Within DFT-r2SCAN, Zn16MgY2 in R3m is found to have a volume per atom of 15.7 Å³ per atom.
In2MgSrO5 in Pnnm was studied in DFT-r2SCAN, where its volume per atom equals 13.0 Å³ per atom.
Within DFT-r2SCAN, Ni4TiSc3 in P4/mmm is found to have a volume per atom of 15.1 Å³ per atom.
PuSm2Ca3N6 in C2/m was studied in DFT-r2SCAN, where its volume per atom equals 15.2 Å³ per atom.
Within DFT-HSE06, Mn2SiO6 in P42/mnm is found to have a volume per atom of 8.6 Å³ per atom.
Within r²SCAN+U+rVV10, K2Fe2Br7 in P-1 is found to have a volume per atom of 33.1 Å³ per atom.
When ICl (P21/c) is measured, the volume is 35.72 Å³/atom (diffraction). Within r²SCAN+D3(BJ), ICl in Cmcm is found to have a volume per atom of 34.7 Å³ per atom.
RuNiTh2 in Fm-3m was studied in DFT-r2SCAN, where its volume per atom equals 21.8 Å³ per atom.
Within DFT-r2SCAN, AlPtNb2 in P4/mmm is found to have a volume per atom of 16.3 Å³ per atom.
AcSbO4 in P21/c was studied in DFT-r2SCAN, where its volume per atom equals 15.6 Å³ per atom.
Within DFT-r2SCAN, LuLa3O6 in R3 is found to have a volume per atom of 16.4 Å³ per atom.
Al2CoMn in P4/mmm was studied in DFT-r2SCAN, where its volume per atom equals 12.4 Å³ per atom.